Calculated properties

We ran DFT (r2SCAN) on Hf2Zr2CuAu (Cmmm) and found that its density is 11.11 g/cm³, its energy above competing phases is 23 meV/atom, its cohesive energy is 5.52 eV/atom and its states at Fermi level is 0.47 per eV per atom.
We ran DFT (r2SCAN) on Sc2CoSi2 (C2/m) (remark: the magnetic order is undecided) and found that its net magnetic moment is 0.02 μB/atom.
When ZnIn₂VO₆ (P1) (at 300 K) is calculated with r2SCAN+U, the frequency below which heat is carried in 100 nm grains (50%) is 71 cm-1 and the frequency below which heat is carried in 100 nm grains (90%) is 184 cm-1.
When interstitial Ca in amorphous Al2O3 is calculated with hybrid DFT (HSE06) (remark: this method missed its lab check; a learned potential made the glass; only 2 of 6 sites gave a value), the standard deviation over sites of the vertical level above valence band (charge +1 to +2) is 0.53 eV and the standard deviation over sites of the vertical level above valence band (charge 0 to +1) is 0.08 eV.
We ran DFT (r2SCAN) on La₂Zn₃Ga (Fmmm) and found that its reflectance (450 nm) is 54 %, its reflectance (550 nm) is 53 %, its reflectance (633 nm) is 54 % and its reflectance (650 nm) is 55 %.
We ran LDA (VWN) on Sc₆SnPbS (P3m1) (remark: doubtful: it includes the strain energy of another functional's geometry) and found that its energy of mixing from Sc6Sn2S and Sc6Pb2S in the P-3m1 structure is 0.446 meV/atom.
When ScTi2Ga2 (P4/mbm) is calculated with DFT (r2SCAN), the net magnetic moment is 0.00 μB/atom.
When Rb₂PdC₂ (P3̄m1) is calculated with GW (G0W0 from HSE06), the calculated band gap is 2.80 eV. In experiments on it, the optical gap is 2.77 eV (at the absorption edge's inflection point, at an unstated temperature, by diffuse reflectance, on a powder).
We ran PBEsol+DMFT on Mn₂SSe (I4₁/amd) (on the lattice of Mg2SSe) and found that its largest lasting moment of a d shell in the paramagnet is 4.516 μB and its largest instantaneous moment of a d shell is 4.558 μB.
We ran DFT (r2SCAN) on Sr₃Rh₄Al₁₂ (P6₃/mmc) and found that its wavelength (dip in reflectance) is 670 nm and its reflectance (dip in reflectance) is 42 %.
We ran DFT-PBEsol on Ni3Ge (I4/mmm) and found that its density of states within about 0.2 eV of the Fermi level is 0.673 states/eV per atom, its mean Fermi velocity is 3.604 10⁵ m/s, its Drude plasma energy (mean over directions) is 5.198 eV, its Drude plasma energy (in the basal plane) is 4.431 eV, its Drude plasma energy (along c) is 6.463 eV and its resistivity times mean free path, ρλ (mean over directions) is 8.557 10⁻¹⁶ Ω m².
When SrBi₂O₆ (P3̄1m) is calculated with DFT (r2SCAN), the elastic constant (C11) is 181 GPa, the elastic constant (C12) is 95.0 GPa, the elastic constant (C13) is 48.5 GPa, the elastic constant (C33) is 83.0 GPa, the elastic constant (C44) is 36.6 GPa and the elastic constant (C15) is 11.6 GPa.
We ran r2SCAN+rVV10 on the Al₃Sc(111)/MgTiO₃(101̄4) interface (remark: this method failed its lab check) and found that its work of separation is 1.17 J/m², its work of adhesion (at most twice the metal's surface energy) is 1.17 J/m² and its contact angle is 103 degrees.
When ZnCrN2 (Pna21) is calculated with DFT (r2SCAN), the states at the Fermi level per eV per atom of its element (Zn 3d) is 0.005, the states at the Fermi level per eV per atom of its element (Cr 3d) is 0.18 and the states at the Fermi level per eV per atom of its element (N 2p) is 0.056.
We ran DFT (r2SCAN) on Mg2RuSi2 (C2/m) and found that its colour CIELAB (L*) is 73, its colour CIELAB (a*) is 2, its colour CIELAB (b*) is 0.00 and its colour CIELAB (C*) is 2.
When a thallium-on-selenium antisite defect in TlDySe₂ (R3̄m) is calculated with r2SCAN+rVV10 with HSE06 band edges (remark: further charges may be stable), the unpaired electrons (charge -3) is 0.00.
We ran DFT (r2SCAN) on Fe3Au (Pm-3n) and found that its bulk modulus is 161 GPa.
When TaRhGe (Pnma) is calculated with DFT (r2SCAN) (remark: without LO-TO splitting), the highest zone-center phonon frequency is 289 cm-1.
We ran DFT (r2SCAN) on Ni₅Pt₇ (Pmm2) and found that its log moment slope with log volume is 0.76 and its hydrostatic bulk modulus is 223 GPa.
When Nb₂Ru₅SnB₂ (P4/mbm) is calculated with DFT (r2SCAN), the nearest neighbours (Ru–B) is 2.16 Å, the nearest neighbours (Ru–Sn) is 2.66 Å and the nearest neighbours (Nb–B) is 2.69 Å.
When Cs₂BiHgI₆ (Fm3̄m) is calculated with r2SCAN+rVV10, the density is 5.23 g/cm³, the energy above competing phases is 60 meV/atom, the cohesive energy is 2.31 eV/atom and the states at Fermi level is 0.20 per eV per atom.
We ran DFT (r2SCAN) on ZrCo₂Sn₂ (Pmmn) and found that its bulk modulus is 125 GPa.
When LuYO₃ (P6₃/mmc) is calculated with an optimally tuned hybrid with spin-orbit coupling, the calculated band gap is 5.71 eV.
We ran r2SCAN+rVV10 on BaInN (P4/nmm) and found that its formation energy is -0.56 eV/atom.